Computed values

When Mg2SeTe (I-42d) is calculated with GGA-PBEsol, the average ε<sub>∞</sub> is 5.273, the direction-averaged n(0) is 2.296 and the refractive index difference n<sub>e</sub> − n<sub>o</sub> is 0.004. We ran GGA-PBEsol on K2CaHfS4 (P2/m) (remark: doubtful) and found that its average ε<sub>∞</sub> is 5.361 and its direction-averaged n(0) is 2.315. When ordered Al<sub>0.5</sub>Ga<sub>0.5</sub>N (P-4m2, tetragonal) (superlattice period 2 + 2) is calculated with GGA-PBEsol, the average ε<sub>∞</sub> is 5.190, the direction-averaged n(0) is 2.278 and the refractive index difference n<sub>e</sub> − n<sub>o</sub> is -0.004. When Al0.5Ga0.5N (alloy, P63mc) is measured, the electronic permittivity is 4.4 (film, in the basal plane, infrared ellipsometry). We ran HLE16 on CdKP (P-6m2, hexagonal) (remark: doubtful) and found that its average ε<sub>∞</sub> is 6.788 and its direction-averaged n(0) is 2.605. When TlCs<sub>4</sub>I<sub>4</sub>Cl (I4, tetragonal) is calculated with r²SCAN, the average ε<sub>∞</sub> is 2.841, the direction-averaged n(0) is 1.686 and the refractive index difference n<sub>e</sub> − n<sub>o</sub> is -0.061. We ran GGA-PBEsol on Cd4In6O12Te (I-43m) (remark: doubtful) and found that its average ε<sub>∞</sub> is 5.086 and its direction-averaged n(0) is 2.255. We ran LDA on Ca<sub>2</sub>KCsSb<sub>2</sub> (P4mm, tetragonal) and found that its average ε<sub>∞</sub> is 6.494 and its direction-averaged n(0) is 2.548. We ran GGA-PBEsol on AgCs<sub>5</sub>O<sub>2</sub>Te (P4/mmm, tetragonal) (remark: doubtful) and found that its average ε<sub>∞</sub> is 3.814 and its direction-averaged n(0) is 1.953. We ran LDA on IrPbRbH<sub>6</sub> (P3m1, trigonal) and found that its average ε<sub>∞</sub> is 5.347, its direction-averaged n(0) is 2.312 and its refractive index difference n<sub>e</sub> − n<sub>o</sub> is -0.574. We ran GGA-PBEsol on Lu<sub>3</sub>Li<sub>2</sub>NaS<sub>6</sub> (C2/m, monoclinic) and found that its average ε<sub>∞</sub> is 5.971 and its direction-averaged n(0) is 2.444. We ran LDA on MgCaC<sub>4</sub> (Cmmm, orthorhombic) and found that its average ε<sub>∞</sub> is 3.919 and its direction-averaged n(0) is 1.980. We ran SG4 on CaCsI<sub>3</sub> (Cmcm, orthorhombic) (lattice fixed to that of CsPbI<sub>3</sub>) and found that its average ε<sub>∞</sub> is 3.446 and its direction-averaged n(0) is 1.856. We ran r2SCAN+D4 on InAuTeSe (P1, triclinic) (remark: doubtful) and found that its average ε<sub>∞</sub> is 8.856 and its direction-averaged n(0) is 2.976. When TaScN<sub>2</sub>O (Ima2, orthorhombic) is calculated with GGA-PBEsol (remark: doubtful), the average ε<sub>∞</sub> is 10.63 and the direction-averaged n(0) is 3.261. When Na<sub>2</sub>TeF<sub>6</sub> (P-31m, trigonal) is calculated with GGA-PBEsol, the average ε<sub>∞</sub> is 2.369, the direction-averaged n(0) is 1.539 and the refractive index difference n<sub>e</sub> − n<sub>o</sub> is 0.006. We ran SOGGA on Cs<sub>2</sub>SeI<sub>4</sub> (I4/mmm, tetragonal) (+2.4% (001) biaxial strain) and found that its average ε<sub>∞</sub> is 3.591 and its direction-averaged n(0) is 1.895. When Li2MgCdAs2 (P-4m2) is calculated with GGA-PBEsol (remark: doubtful), the average ε<sub>∞</sub> is 10.61, the mean κ<sub>lat</sub> (T = 300 K) is 3.813 W m-1 K-1, the phonon thermal conductivity perpendicular to the c-axis at 300 K is 4.189 W m-1 K-1, the κ<sub>ph</sub> ∥ c at 300 K is 3.060 W m-1 K-1, the κ<sub>l</sub>,avg (300 K, no isotope scattering) is 3.878 W m-1 K-1 and the direction-averaged n(0) is 3.257. When SrBaH<sub>2</sub>N<sub>2</sub> (Amm2, orthorhombic) is calculated with GGA-PBEsol (remark: doubtful), the average ε<sub>∞</sub> is 4.700 and the direction-averaged n(0) is 2.168. We ran GGA-PBEsol on half-Heusler PbNiTi (remark: doubtful) and found that its average ε<sub>∞</sub> is 25.73 and its direction-averaged n(0) is 5.073. When BiTeF (P6<sub>3</sub>mc, hexagonal) (-1% (0001) biaxial strain) is calculated with SOGGA, the average ε<sub>∞</sub> is 9.375 and the direction-averaged n(0) is 3.062. We ran GGA-PBEsol on AgLiAt<sub>2</sub> (P3m1, trigonal) (remark: doubtful) and found that its average ε<sub>∞</sub> is 5.213 and its direction-averaged n(0) is 2.283. When YLaO<sub>3</sub> (C2/m, monoclinic) is calculated with r²SCAN, the average ε<sub>∞</sub> is 4.288 and the direction-averaged n(0) is 2.071. We ran r²SCAN on Pb<sub>4</sub>SrBaTe<sub>6</sub> (C2/m, monoclinic) (-1.2% strain applied along the [010] axis) and found that its average ε<sub>∞</sub> is 12.76 and its direction-averaged n(0) is 3.572. We ran r²SCAN on MgZnCd2S2Se2 (Pm) and found that its average ε<sub>∞</sub> is 5.424 and its direction-averaged n(0) is 2.329. We ran GGA-PBEsol on ordered In<sub>0.2</sub>Ga<sub>0.8</sub>N (Imm2, orthorhombic) (remark: doubtful) and found that its average ε<sub>∞</sub> is 6.735 and its direction-averaged n(0) is 2.595. We ran LDA on TaKO<sub>3</sub> (Pm-3m, cubic) and found that its average ε<sub>∞</sub> is 5.471, its direction-averaged n(0) is 2.339 and its refractive index difference n<sub>e</sub> − n<sub>o</sub> is 0.000. Experiment gives TaKO3 (Pm-3m) an electronic permittivity of 4.592 and a refractive index of 2.24 (cubic perovskite, at 633 nm, 298 K). When Zn<sub>3</sub>Mg<sub>3</sub>S<sub>2</sub>Te<sub>4</sub> (Cm, monoclinic) is calculated with r²SCAN, the average ε<sub>∞</sub> is 5.807 and the direction-averaged n(0) is 2.410. When bixbyite In<sub>2</sub>O<sub>3</sub> is calculated with r2SCAN+D3(BJ), the average ε<sub>∞</sub> is 4.317, the direction-averaged n(0) is 2.078 and the refractive index difference n<sub>e</sub> − n<sub>o</sub> is 0.000. When it is measured, the electronic permittivity is 4.08 (single crystal) and the refractive index is 1.95 (at 1250 nm). When Hg<sub>3</sub>SnS<sub>4</sub> (P-43m, cubic) is calculated with GGA-PBEsol (remark: doubtful), the average ε<sub>∞</sub> is 10.44 and the direction-averaged n(0) is 3.230. We ran r2SCAN+D3(BJ) on MoZnO<sub>4</sub> (P2<sub>1</sub>/c, monoclinic) (-1% (001) biaxial strain) and found that its average ε<sub>∞</sub> is 2.323 and its direction-averaged n(0) is 1.524. When AlAgSiTe<sub>2</sub>Se<sub>2</sub> (C2, monoclinic) is calculated with GGA-PBEsol, the average ε<sub>∞</sub> is 9.032 and the direction-averaged n(0) is 3.005. We ran LDA on KIBr<sub>2</sub> (P6<sub>3</sub>/mmc, hexagonal) and found that its average ε<sub>∞</sub> is 3.348, its direction-averaged n(0) is 1.830 and its refractive index difference n<sub>e</sub> − n<sub>o</sub> is 0.748.